{"formula": "thortveitite (Sc2Si2O7)", "sg": "C2/m", "case": "Sc vacancy", "xc": "r²SCAN with HSE06 band edges", "trap level E_t − E_v (2−/3−) [eV]": 2.74, "trap depth E_c − E_t (2−/3−) [eV]": 3.65}
{"formula": "AuCu3-type Sn3U", "case": "(1 1 0) surface plane", "xc": "r²SCAN", "work function φ [eV]": 3.64}
{"formula": "alpha-NbO2", "sg": "I41/a", "xc": "revPBE", "incompressibility [GPa]": 196, "expt.": "bulk modulus = 236 GPa (distorted rutile (alpha), single crystal, ultrasonic measurements)"}
{"formula": "SrCN2(01-12)/XeF2(101)", "xc": "r²SCAN+rVV10 with HSE06 band edges", "band offset VBM(SrCN2) − VBM(XeF2) [eV]": 2.68, "band offset CBM(SrCN2) − CBM(XeF2) [eV]": 3.21}
{"formula": "RbI(110) with an As2Se3(010) overlayer", "xc": "r²SCAN+rVV10", "separation work [J/m2]": 0.22, "minimum distance across the interface d_min [Å]": 3.45, "interfacial dipole shift [eV]": 0.26}
{"formula": "As2Hg", "sg": "C2/m, No. 12", "xc": "r²SCAN+rVV10", "T_lum (film thickness 10 nm) [%]": 32, "spectral width of the hyperbolic regime [eV]": 0.30, "average interband ε₂ between 800 and 2500 nm": 1.3}
{"formula": "Hf3PdPt12", "sg": "P4/mmm", "xc": "r²SCAN", "imaginary part of the interband dielectric function at 3 eV": 20, "imaginary part of the interband dielectric function at 5 eV": 10}
{"formula": "CCrInMn", "sg": "P-3m1, No. 164", "xc": "r²SCAN", "mean atomic volume [Å3/atom]": 13.4}
{"formula": "F5SrZn", "sg": "C2/c, No. 15", "xc": "r²SCAN", "ρ_calc [g/cm^3]": 3.72}
{"formula": "B2Fe2Ni", "sg": "P4/mbm, No. 127", "case": "Pt_Ni center, 1 in 8", "xc": "PBEsol+DMFT", "max. long-lived d moment (PM state) [Bohr magnetons]": 0.862, "maximum instantaneous local moment of a d shell [Bohr magnetons]": 1.909}
{"formula": "CdCu2O4", "sg": "I4_1/a, No. 88", "case": "at 600 K", "xc": "r²SCAN", "median free path ℓ of the phonons that carry heat [nm]": 21, "median group velocity of heat-carrying phonons [km/s]": 2.9, "median phonon lifetime (heat-carrying modes) [ps]": 6.6}
{"formula": "CrMnO3", "sg": "P-1, No. 2", "xc": "HSE", "max. abs. magnetic moment per Mn atom (within atomic spheres) [Bohr magnetons]": 3.29, "max. abs. magnetic moment per Cr atom (within atomic spheres) [Bohr magnetons]": 2.41}
{"formula": "hexagonal Al2CaO4", "xc": "r²SCAN", "mean atomic volume [Å3/atom]": 12.8, "expt.": "Al2CaO4 (P21/c): volume = 12.76 Å³/atom (diffraction)"}
{"formula": "Be2H2PRb", "sg": "Cmcm, No. 63", "case": "at 300 K", "xc": "r²SCAN", "lattice heat conductivity [W m-1 K-1]": 5.1, "isotopically pure κ_ph [W m-1 K-1]": 5.1, "phonon thermal conductivity κ_ph in grains of size 100 nm [W m-1 K-1]": 4.1, "phonon thermal diffusivity [mm²/s]": 3.4, "C_V [MJ/(m³ K)]": 1.50, "heat-capacity-weighted relative anharmonic linewidth (% of phonon frequency)": 2.4}
{"formula": "Al4NiSi2Sr", "sg": "P4/mmm, No. 123", "xc": "r²SCAN", "Sr-site V_zz [×10²¹ V/m²]": 2.95, "EFG asymmetry (Sr)": 0.00, "Sr quadrupolar coupling magnitude [MHz]": 21.7, "highest ν_NQR(Sr) [MHz]": 3.62, "Al-site V_zz [×10²¹ V/m²]": 2.54, "EFG asymmetry (Al)": 0.67}
{"formula": "IrSbTe", "sg": "P213", "case": "N on Te's site, in the growth that favours it most", "xc": "r²SCAN with HSE06 band edges", "remark": "further charges may be stable", "formation energy for E_F in the middle of the band gap [eV]": 4.85}
{"formula": "ZrMnCoSi2", "sg": "I-4m2", "xc": "r²SCAN", "unscreened intraband plasma energy [eV]": 3.63, "minimum unscreened plasma energy over polarizations [eV]": 3.50, "ħω of the lowest plasmon [eV]": 18.80, "absorptance averaged over the solar spectrum in the opaque limit [%]": 47, "T_lum (film thickness 10 nm) [%]": 24, "spectral width of the hyperbolic regime [eV]": 0.00}
{"formula": "Co4FeGe", "sg": "C2/m, No. 12", "xc": "r²SCAN", "3d orbital population per Fe atom (occupied states)": 6.7, "barycentre of the filled part of the Fe 3d band referenced to the Fermi energy [eV]": -3.39, "3d orbital population per Co atom (occupied states)": 7.8, "barycentre of the filled part of the Co 3d band referenced to the Fermi energy [eV]": -2.86, "4s orbital population per Ge atom (occupied states)": 1.5, "barycentre of the filled part of the Ge 4s band referenced to the Fermi energy [eV]": -10.04}
{"formula": "B6Ni20Ti3", "sg": "Fm-3m, No. 225", "xc": "r²SCAN", "imaginary part of the interband dielectric function at 0.5 eV": 47, "imaginary part of the interband dielectric function at 0.75 eV": 62, "imaginary part of the interband dielectric function at 1 eV": 33, "imaginary part of the interband dielectric function at 1.25 eV": 35, "imaginary part of the interband dielectric function at 1.5 eV": 34, "imaginary part of the interband dielectric function at 2 eV": 30}
{"formula": "ordered Mg0.5Cd0.5O", "sg": "Pmmn, No. 59", "xc": "PBEsol+D3(BJ)", "remark": "doubtful: it includes the strain energy of another functional's geometry", "formation energy [eV/atom]": -1.96}
{"formula": "Cu2LaP2", "sg": "I4/mmm, No. 139", "case": "(1 0 1) surface plane, 11.0 Å film", "xc": "DFT-LDA", "remark": "doubtful: it includes the strain energy of another functional's geometry", "surface energy γ [J/m2]": 1.27}
{"formula": "Ca2InO6V", "sg": "P2_1/c, No. 14", "case": "CB electrons", "xc": "HSE06 + SOC", "thermopower at 600 K for a doping level of 1e+18 cm⁻³ [uV/K]": -764, "thermopower at 600 K for a doping level of 1e+19 cm⁻³ [uV/K]": -566, "thermopower at 600 K for a doping level of 1e+20 cm⁻³ [uV/K]": -372, "thermopower at 600 K for a doping level of 1e+21 cm⁻³ [uV/K]": -200}
{"formula": "BiIn", "sg": "P4/nmm, No. 129", "case": "As_Bi center, 1 in 16", "xc": "GGA-PBEsol", "substitutional energy [eV]": 0.17}
{"formula": "Rh36RuSn23", "sg": "R3, No. 146", "xc": "r²SCAN", "shear modulus G [GPa]": 49, "Young's modulus E [GPa]": 134}
{"formula": "YZrNi2P2", "sg": "P63/mmc", "xc": "r²SCAN", "unscreened intraband plasma energy [eV]": 3.17, "minimum unscreened plasma energy over polarizations [eV]": 2.80, "ħω of the lowest plasmon [eV]": 17.91, "absorptance averaged over the solar spectrum in the opaque limit [%]": 54, "T_lum (film thickness 10 nm) [%]": 38, "spectral width of the hyperbolic regime [eV]": 0.07}
{"formula": "AgBiCl6Cs2 double perovskite", "sg": "Fm-3m, No. 225", "case": "-2.25% biaxial strain in the (001) plane, other dimensions held", "xc": "SCAN+rVV10", "theoretical bandgap energy [eV]": 1.95, "expt.": "unstrained AgBiCl6Cs2 (double perovskite, Fm-3m): band gap = 2.77 eV"}
{"formula": "NaBaBi", "sg": "P-62m", "xc": "r²SCAN+rVV10", "mean atomic volume [Å3/atom]": 36.5, "expt.": "volume = 36.16 Å³/atom (diffraction)"}
{"formula": "C2TeZr4", "sg": "R-3m, No. 166", "xc": "r²SCAN", "density of states at the Fermi energy including spin-orbit interaction [per eV per atom]": 0.34}
{"formula": "O19Y2Zr8", "sg": "P-4m2, No. 115", "xc": "r²SCAN", "electron DOS mass m_de [m_e]": 0.93, "conduction band effective density of states N_c at 300 K [cm^-3]": 2.3e+19, "energy of the next conduction band above the lowest one [eV]": 1.60, "m_h* [m_e]": 8.8, "m_dh* [m_e]": 6.8, "hole effective density of states (Nv) at 300 K [cm^-3]": 4.4e+20}
{"formula": "BiNiTeO6", "sg": "P-31c", "xc": "r²SCAN+U", "saturation magnetization [T]": 0.10, "degree of spin polarisation at the Fermi energy [%]": 100}
{"formula": "zinc-blende AlAs", "sg": "F-43m", "case": "Te on As's site next to a vacancy of Al", "xc": "r²SCAN", "remark": "v_Al can rearrange into a lower defect", "E_b (positive means attraction) for (Te_As–V_Al)^• formed from Te_As^• + V_Al^× [eV]": 0.73, "E_b (positive means attraction) for (Te_As–V_Al)^× formed from Te_As^• + V_Al′ [eV]": 1.19, "E_b (positive means attraction) for (Te_As–V_Al)′ formed from Te_As^• + V_Al′′ [eV]": 1.49, "E_b (positive means attraction) for (Te_As–V_Al)′′ formed from Te_As^• + V_Al′′′ [eV]": 1.79}
{"formula": "Br2I4Rb2U", "sg": "C2/m, No. 12", "xc": "r²SCAN+U", "nearest-neighbour U–Br distance [Å]": 2.74, "nearest-neighbour U–I distance [Å]": 3.04, "nearest-neighbour Rb–Br distance [Å]": 3.56}